DFT results

## L21 Ni2TiGa
r2SCAN+D4 results
m_spin(Ni): 0.00 μ_B
m_spin(Ti): 0.00 μ_B

## NiCr2O4 (space group Fd-3m)
DFT-PBEsol results
m_spin(Ni): 1.21 μ_B
m_spin(Cr): 2.16 μ_B
lab value: NiCr2O4 (Fddd): ordered moment = 1.83 μB (for Ni, 2 K, neutron powder diffraction), ordered moment = 1.49 μB (for Cr, 2 K, neutron powder diffraction)

## CdCl2-type NiI2 (space group R-3m)
PBE+U results
m_spin(Ni): 1.56 μ_B
lab value: ordered moment = 1.6 μB (for Ni, at 4.2 K)